{"formula": "BaNiCo2Cl8", "sg": "P-3", "xc": "HSE06 hybrid DFT", "calculated band gap [eV]": 4.21}
{"formula": "U₂Tl₃LiSe₆", "sg": "No. 12", "xc": "r²SCAN+rVV10", "mean Bader effective charge Q_B of Li [e]": 0.91, "mean Bader effective charge Q_B of Tl [e]": 0.56, "mean Bader effective charge Q_B of U [e]": 1.93, "mean Bader effective charge Q_B of Se [e]": -1.08}
{"formula": "Al₁₂Ir₁₃Si₁₆", "sg": "No. 221", "xc": "r2SCAN meta-GGA", "ρ [g/cm^3]": 8.82, "cohesive energy of the solid [eV per atom]": 5.79, "DOS at the Fermi level [per eV per atom]": 0.28}
{"formula": "Co₄Cu₃CaO₁₂", "sg": "No. 204", "xc": "r²SCAN+U", "fractional change in magnetic moment per fractional change in volume": 7.84, "inverse volume compressibility [GPa]": 213}
{"formula": "face-centered cubic Au(110)/cation-ordered rock-salt Li₃NbO₄(110) interface, fit 2", "xc": "r²SCAN+rVV10 with HSE06 band edges", "remark": "this method failed a lab check: a barrier's change between two metals on one substrate", "Φ_Bn [eV]": 2.18, "Φ_Bp [eV]": 3.30}
{"formula": "CaPt2Ge2", "sg": "P4/nmm", "xc": "r2SCAN meta-GGA", "interband part of Im ε(ω) at a photon energy of 0.5 eV": 49, "interband part of Im ε(ω) at a photon energy of 0.75 eV": 57, "interband part of Im ε(ω) at a photon energy of 1 eV": 41, "interband part of Im ε(ω) at a photon energy of 1.25 eV": 28, "interband part of Im ε(ω) at a photon energy of 1.5 eV": 26, "interband part of Im ε(ω) at a photon energy of 2 eV": 12}
{"formula": "MgCs₂Br₄", "sg": "No. 62", "xc": "r2SCAN meta-GGA", "shear modulus of elasticity [GPa]": 4, "elastic modulus [GPa]": 12}
{"formula": "BiSeBr", "sg": "No. 186", "case": "(0001) biaxial strain, ε = +0.75%", "measured": "BiSeBr (Pnma): highest zone-centre phonon = 180 cm⁻¹ (film, Raman)", "xc": "HSE06+D3", "remark": "without LO-TO splitting", "highest-frequency Γ mode without LO–TO splitting [1/cm]": 189}
{"formula": "Pu₂NiBaN₄", "sg": "No. 63", "xc": "r2SCAN meta-GGA", "DOS(E_F) (with SOC) [per eV per atom]": 0.28}
{"formula": "Pb₃ZnLa₅", "sg": "No. 193", "xc": "r2SCAN meta-GGA", "total magnetic moment per atom [μB/atom]": 0.28}
{"formula": "C18H26Lu2N2O20", "sg": "P-1", "xc": "r²SCAN+rVV10", "mean Bader effective charge Q_B of N [e]": -1.33, "mean Bader effective charge Q_B of H [e]": 0.43, "mean Bader effective charge Q_B of Lu [e]": 2.32, "mean Bader effective charge Q_B of C [e]": 0.70, "mean Bader effective charge Q_B of O [e]": -1.28}
{"formula": "RuBaO₃", "sg": "No. 156", "xc": "r²SCAN and PBEsol+U", "clamped-ion dielectric permittivity ε(∞)": 9.05, "ionic contribution to the dielectric constant": 20.4, "index of refraction": 3.01, "optical anisotropy Δn": 1.920, "electronic zero-frequency reflectivity R(0)": 0.251, "electronic polarizability α_e [Å³ per formula unit]": 12.7}
{"formula": "CuYBaTeSe₂", "sg": "No. 63", "xc": "r²SCAN+rVV10", "formation energy [eV per atom]": -1.70}
{"formula": "Ni₁₂Er₂P₇", "sg": "No. 174", "xc": "r2SCAN meta-GGA", "unscreened intraband plasma energy [eV]": 1.92, "unscreened plasma energy (minimum over polarisation directions) [eV]": 1.21, "energy of the lowest-lying plasmon [eV]": 19.99, "Q_LSP (−ε′/ε″) at 633 nm": 0.01, "absorptance averaged over the solar spectrum in the opaque limit [%]": 46, "visible transmittance T_vis at a film thickness of 10 nm [%]": 33}
{"formula": "RbZn₂BO₃Cl₂", "sg": "No. 155", "xc": "r2SCAN meta-GGA", "highest linear electro-optical (Pockels) coefficient [pm/V]": 0.53, "largest EO figure of merit n³r [pm/V]": 1.98, "maximum n³r/ε with ε along the applied field [pm/V]": 0.44}
{"formula": "CuRhNi₂N", "sg": "No. 123", "xc": "r2SCAN meta-GGA", "calculated band gap [eV]": 0.00}
{"formula": "tetragonal BaSe₃(100)/hexagonal WSe₂(0001) junction", "xc": "r²SCAN+rVV10 with HSE06 band edges", "hole barrier from BaSe₃ into WSe₂ [eV]": -0.69, "electron barrier from WSe₂ into BaSe₃ [eV]": -0.25}
{"formula": "CuRhFe₂", "sg": "No. 123", "xc": "r2SCAN meta-GGA", "interband part of Im ε(ω) at a photon energy of 0.5 eV": 49, "interband part of Im ε(ω) at a photon energy of 0.75 eV": 30, "interband part of Im ε(ω) at a photon energy of 1 eV": 26, "interband part of Im ε(ω) at a photon energy of 1.25 eV": 29, "interband part of Im ε(ω) at a photon energy of 1.5 eV": 30, "interband part of Im ε(ω) at a photon energy of 2 eV": 24}
{"formula": "SrPbTeO6", "sg": "P312", "case": "on the lattice of SrSnTeO6", "xc": "GGA-PBEsol", "elastic modulus C33 [GPa]": 108.2, "elastic modulus C44 [GPa]": 43.97, "Hill-averaged Poisson ratio": 0.337, "polycrystalline longitudinal sound velocity [km s⁻¹]": 4.952, "aggregate shear-wave velocity V_S [km s⁻¹]": 2.459, "Debye temperature from elastic constants [K]": 335.9}
{"formula": "Pb₂ZnMgBr₈", "sg": "No. 12", "xc": "r²SCAN+D3(BJ)", "volume per atom [Å³ per atom]": 30.6}
{"formula": "GaZnCuSe₃", "sg": "No. 8", "case": "antisite Ga on the Zn sublattice, growth conditions giving the lowest defect formation energy", "xc": "r²SCAN with HSE06 band edges", "E_form at the VBM (q = +1) [eV]": -0.31, "E_form at the VBM (q = 0) [eV]": 0.87, "E_form at the VBM (q = -1) [eV]": 2.85}
{"formula": "Tl₂Si₂O₅", "sg": "No. 225", "xc": "r2SCAN meta-GGA", "total magnetic moment per atom [μB/atom]": 0.00}
{"formula": "In₂Ag₂Se₃S", "sg": "No. 5", "case": "Na interstitial defect", "xc": "the study of a defect (r²SCAN+rVV10, against HSE06's band edges)", "defect formation energy at mid-gap under the most favorable growth conditions [eV]": 1.00, "interstitial E_f at E_F = E_g/2 (elemental chemical potential) [eV]": -1.24}
{"formula": "InGdBa₃S₆", "sg": "No. 167", "case": "(112̄0) facet, terminated by 2 Ba over 2 S, from the bulk band edges", "xc": "r²SCAN+rVV10", "conduction band minimum below the vacuum level [eV]": 1.48}
{"formula": "MoSrTlF₆", "sg": "No. 163", "xc": "HSE06 hybrid DFT", "maximum absolute local magnetic moment on Mo (atomic-sphere integration) [μB]": 1.76}
{"formula": "InZn₂Pt₉", "sg": "No. 123", "xc": "r2SCAN meta-GGA", "unscreened intraband plasma energy [eV]": 5.41, "unscreened plasma energy (minimum over polarisation directions) [eV]": 4.86, "energy of the lowest-lying plasmon [eV]": 23.58, "absorptance averaged over the solar spectrum in the opaque limit [%]": 34, "visible transmittance T_vis at a film thickness of 10 nm [%]": 13, "width of the photon-energy range with hyperbolic dispersion [eV]": 0.00}
{"formula": "Ag2CoPdF6", "sg": "P-1", "xc": "r²SCAN+U", "shear modulus of elasticity [GPa]": 15.7, "elastic modulus [GPa]": 43.0, "Poisson's ratio ν": 0.37, "ρ [g/cm^3]": 6.21, "inverse volume compressibility [GPa]": 49.6, "universal anisotropy index (5G_V/G_R + K_V/K_R − 6)": 2.7}
{"formula": "CuPtLa₂Si₄", "sg": "No. 38", "xc": "r2SCAN meta-GGA", "La 5d PDOS at E_F (states/eV/La atom)": 0.29, "La 4f PDOS at E_F (states/eV/La atom)": 0.070, "Pt 5d PDOS at E_F (states/eV/Pt atom)": 0.14, "Cu 3d PDOS at E_F (states/eV/Cu atom)": 0.080, "Si 3p PDOS at E_F (states/eV/Si atom)": 0.18}
{"formula": "BaLaSn", "sg": "I4/mmm", "xc": "r2SCAN meta-GGA", "compression modulus [GPa]": 30}
{"formula": "Mg₄Te₃S", "sg": "No. 31", "case": "vanadium at the Mg position, Wyck. 2a, frac. coords. 0 0.83 0.45, most defect-favoring growth limit", "xc": "r²SCAN+rVV10 with HSE06 band edges", "defect formation energy at mid-gap [eV]": 1.18}
{"formula": "1T-SiTe₂", "case": "(0001) biaxial strain, ε = +2.4%", "xc": "rVV10", "volume per atom [Å³ per atom]": 29.0}
{"formula": "Zn₃CrZr₄", "sg": "No. 123", "xc": "r2SCAN meta-GGA", "magnetic moment on the chromium atom [μB]": 2.39}